rock-salt MgS [Fm-3m], +1% uniaxial strain along [001] by PBEsol → Hill-averaged shear modulus G_H 54.04 GPa, Young's modulus E in the Hill approximation 131.2 GPa, strain-induced change in total energy 0.685 meV per atom, applied uniaxial stress (σ > 0 for tension) 1.294 GPa, Hill-averaged Poisson ratio 0.214
NiCuAl [I4mm] by PBEsol → unit-cell parameter a 2.911 Å, c-axis lattice parameter 8.280 Å, D_calc 7.063 g/cm³, average nearest-neighbor distance 2.453 Å
Li3Mn2P3O12 [P-1, #2] by r²SCAN+U → E_form -2.44 eV atom⁻¹
AlGaSc2O6 [R3, #146], +3% biaxial strain in the (0001) plane by HSEsol → computed band gap E_g 5.93 eV
AgSbSeTe [P3m1, #156], (11-20) face, 8.5 Å film by MACE-MPA-0 (machine-learned potential) → E_surf 0.17 J/m²
GeSi4C4Sn [P3m1, #156], substitutional phosphorus impurity at the carbon site (P_C) (site 1 of 4), 1 in 12 by PET-OMat-S (machine-learned potential) → substitutional energy 0.81 eV
Be2Co5P [I4/mmm, #139] by r2SCAN → D_calc 7.39 g/cm³, energy relative to competing phases 108 meV per atom, cohesive energy per atom 4.53 eV atom⁻¹, DOS(E_F) 0.28 per eV per atom
AlRu2W [Fm-3m, #225] by PBEsol → volume 14.0 Å³ per atom
CuNi2LiB2 [P6222, #180] by PBEsol → D_calc 6.02 g/cm³, DOS(E_F) 0.20 per eV per atom
W3Nb2 [R-3m] by r2SCAN (remark: without LO-TO splitting) → highest optical phonon frequency at Γ 248 cm-1
BiAuNa2 [Cmcm, #63] by r²SCAN with spin-orbit coupling → signed inversion gap at the r2SCAN level (positive if normal, negative if inverted) 0.33 eV
cubic Na3SbSe4 [I-43m], +1.5% biaxial strain in the (001) plane by revPBE → volume 29.7 Å³ per atom [experiment: unstrained Na3SbSe4 (I-43m): volume = 26.38 Å³/atom (diffraction)]
ScPb2TlS4 [Cmmm, #65] by r2SCAN → clamped-ion permittivity ε_∞ computed with the r2SCAN functional 10.26
Li2MnF4 [Cmmm] by PBE → D_calc 2.94 g/cm³, energy relative to competing phases 23 meV per atom, cohesive energy per atom 4.34 eV atom⁻¹
MnNa2Cl5 [C2/m, #12] by r²SCAN+U → magnetic moment 0.00 μ_B/atom
Al2SrTe4 [I422, #97] by r²SCAN+rVV10 with independent particles and HSE06's gap, at long wavelengths → zero-frequency birefringence at the independent-particle level 0.198, zero-frequency IPA refractive index n(0) 2.60